MoHf2Ba3O9 (C2/m) by r²SCAN+U => vibrational free energy (50 K) 54 meV/atom, vibrational free energy (100 K) 51 meV/atom, vibrational free energy (200 K) 39 meV/atom, vibrational free energy (298 K) 18 meV/atom, vibrational free energy (600 K) -86 meV/atom, vibrational free energy (1000 K) -280 meV/atom
Pd2KO3 (R-3m) by r²SCAN + SOC (remark: The undoped crystal's own electrons and holes change the coefficient by 10 μV/K or more up to 10¹⁹ per cm³ at 600 K and up to 10²⁰ at 900 K, and the second set's often at heavier doping and lower temperature too. Those values hang on the gap, and on giving electrons and holes the same relaxation time. r2SCAN usually makes a gap too narrow. HSE06 gives these bands a gap of 1.71 eV) => undoped Seebeck coefficient (300 K) 384 μV/K, undoped Seebeck coefficient (600 K) 177 μV/K, undoped Seebeck coefficient (900 K) 133 μV/K
KHCl2 (I4/mcm) by SevenNet-0 (machine-learned potential) => volume 24.1 Å³ per atom
Np4Sc4O11 (Pm) by DFT-r2SCAN => sizes of spin moments (with spin-orbit coupling, Np) 3.19 μB
Sn2IrNiLa (P4/nmm) by DFT-r2SCAN => electrons per atom (filled shells, La 5d) 2.2, band centre from the Fermi level (filled shells, La 5d) -2.57 eV, electrons per atom (filled shells, La 4f) 0.2, band centre from the Fermi level (filled shells, La 4f) -1.77 eV, electrons per atom (filled shells, Ni 3d) 8.9, band centre from the Fermi level (filled shells, Ni 3d) -1.85 eV
YAl26B54 (P6/mmm) by DFT-r2SCAN => formation energy -0.05 eV per atom
AgAcCaTe3 (P2_1/m), point defect V_{Ca}, at the defect's most favorable μ limit by r²SCAN+rVV10 with HSE06 band edges => formation energy with Fermi level in mid gap 1.27 eV
PdTl2Rb2O6 (C2/m) by DFT-r2SCAN => shear modulus 31.6 GPa, Young's modulus 83.0 GPa, Poisson ratio 0.31, density 7.00 g/cm³, hydrostatic bulk modulus 69.5 GPa, universal anisotropy index 1.5
Os2B3 (P63/mmc) by DFT-r2SCAN => bulk modulus 356 GPa [lab value: bulk modulus = 396 GPa (equation of state)]
ZrSe2IBr (P-1) by r²SCAN+rVV10 => calculated band gap 1.39 eV
BaB2S6 (Cmce) by r²SCAN shifted to the HSE06 gap => refractive index at long wavelengths 2.21, electronic permittivity 4.90, refractive index at 589 nm 2.29, birefringence at long wavelengths 0.067, birefringence at 589 nm 0.081, Abbe number 21
Nb2Y2Ge2C (I4/mmm) by DFT-r2SCAN => net magnetic moment 0.04 μB per atom
Mo3PN4 (P3m1) by r²SCAN+rVV10 => volume 10.4 Å³ per atom
Li6HO5P (F-43m) by DFT-r2SCAN => energy above hull 74 meV/atom, cohesive energy 4.31 eV/atom, density 1.88 g/cm³
AuCuRhSc (Pmmm) by DFT-r2SCAN => reflectance (450 nm) 61 %, reflectance (550 nm) 64 %, reflectance (633 nm) 61 %, reflectance (650 nm) 61 %
MgTiF6 (R-3) by a search for hops corrected in HSE06 (with a learned potential, which alone relaxed some or all structures) => migration barrier for F by vacancies in all three directions, by HSE06 1.092 eV
In7Cd15HgCu8BS32 (P1) by r²SCANh => calculated band gap 1.29 eV
glassy In0.66Sn0.17Zn0.17O1.5 by DFT-r2SCAN (remark: a learned potential made the glass) => static dielectric constant 16.225
zircon-type zirconium silicate (100) grown on α-CaF2 (111) by r²SCAN+rVV10 with HSE06 band edges => valence offset (film less substrate) 1.34 eV, conduction offset (film less substrate) -1.66 eV
C14H8F6N2 (P2_1/c) by r²SCAN+rVV10 => field gradient Vzz (N) -11.2 ×10²¹ V/m², field gradient's asymmetry (N) 0.33, quadrupole coupling size (N) 5.52 MHz, highest NQR line (N) 4.59 MHz
UPO4Cl (Cmcm) by DFT-HSE06 => sizes of the largest moments within atomic spheres (U) 1.68 μB
NiTiSi (P4/nmm), using the ZrNiSi cell parameters by DFT-PBEsol => resistivity from phonons at 300 K (in the basal plane) 40.48 μΩ cm, resistivity from phonons at 300 K (along c) 73.56 μΩ cm, electron-phonon coupling constant λ 0.257, electrons' mean free path at 300 K 5.105 nm
ammonium aluminum carbonate hydroxide (Pnma) by r²SCAN+rVV10 => mean on site force constant (N) 996 N/m, mean on site force constant (H) 255 N/m, mean on site force constant (Al) 352 N/m, mean on site force constant (C) 915 N/m, mean on site force constant (O) 426 N/m
MnMgBaN2 (P4/nmm) by DFT-r2SCAN => shear modulus 32 GPa, Young's modulus 86 GPa